Calculated properties

| formula | symmetry | case | functional | remark | formation energy [eV per atom] | observed |
|---|---|---|---|---|---|---|
| La₃GeTe₂ | Immm | - | r²SCAN+D4 | - | -1.6 | - |
| RuPd₂CoGe₈ | C2 | - | LDA | doubtful: it includes the strain energy of another functional's geometry | -0.2 | - |
| rock-salt calcium sulfide | Fm-3m | - | r²SCAN0 | - | -2.5 | formation enthalpy = -480 kJ/mol, or -2.5 eV/atom (298 K) |
| FeReF7 | Pmmm | - | r²SCAN+U+rVV10 | - | -2.2 | - |
| Sn₂Ca₆NF | Fm-3m | - | SevenNet-0 (machine-learned potential) | - | -1.3 | - |
| In₄AsBi₃ | P-43m | - | OFR2 | - | -0.1 | - |
| InAl₃Ga₄As₆P₂ | Cm | - | HSE06 | - | -0.5 | - |
| aluminum phosphate (AlPO₄) | I-4 | - | r2SCAN | - | -2.9 | AlPO4 (hexagonal, P3121): formation enthalpy = -1734 kJ/mol (298.15 K) |
| Y4PtIn12 | Im-3m | - | r2SCAN | - | -0.5 | - |
| VTl₂Cl₃F | Immm | - | r²SCAN+U+rVV10 | - | -1.6 | - |
| FeAl₅V₂ | P-4m2 | - | MACE-MPA-0 (machine-learned potential) | not the ground state | -0.2 | - |
| VOF2 | I4cm | - | PBE0 | - | -3.0 | - |
| Sc₃Se₂S₂ | C2/m | - | r2SCAN | - | -2.1 | - |
| Ir₂Gd₃Te | Pmn2₁ | - | r²SCAN+rVV10 | - | -1.0 | - |
| VMoCr₂N₄ | P-6m2 | P-6m2 ordering, 9% unlike pairs | PBEsol | - | -0.8 | - |
| Pa₃CeRb₄S₁₂ | Im-3m | - | r²SCAN+rVV10 | - | -1.7 | - |
| Bi₃CaO₇ | Pnma | - | r2SCAN | - | -1.4 | - |
| BaGe₅ | Imma | - | r2SCAN | - | -0.2 | - |
| Pt₂MgCa₂ | C2/c | - | r2SCAN | - | -0.9 | - |
| GaInTi₂ | P4/mmm | - | MS2 | - | -0.4 | - |
| dinitrogen trioxide (N₂O₃) | P2₁2₁2₁ | - | HSE06+D3 | - | 0.0 | - |
| CoCaB | P4/nmm | - | r²SCAN+rVV10 | - | -0.3 | - |
| Hf₃Lu₆N₁₀ | C2/m | - | r2SCAN | - | -2.0 | - |
| Zn₇Pd | Fm-3m | - | PBEsol | - | -0.2 | - |
| Mg2Zn3Ga4 | Fmmm | - | PET-OMAD-S (machine-learned potential) | - | -0.1 | - |
| NaBaAsO4 | P3m1 | - | r2SCAN | - | -2.3 | - |
| Tutton salt K₂Zn(SeO₄)₂·6H₂O | - | - | r2SCAN | - | -1.2 | - |
| Heusler GaZrNi₂ | Fm-3m | - | r2SCAN | - | -0.5 | - |
| SnLiCsBr₄Cl₂ | C2 | - | rSCAN | doubtful: it includes the strain energy of another functional's geometry | -1.5 | - |
| Al₂GaB₂N₅ | R3m | - | LDA | doubtful: it includes the strain energy of another functional's geometry | -1.2 | - |
| barium tetrafluoroborate (Ba(BF₄)₂) | R-3m | - | r2SCAN | - | -3.5 | - |
| Ti₃Si₂ | P4/mbm | - | r2SCAN | - | -0.8 | - |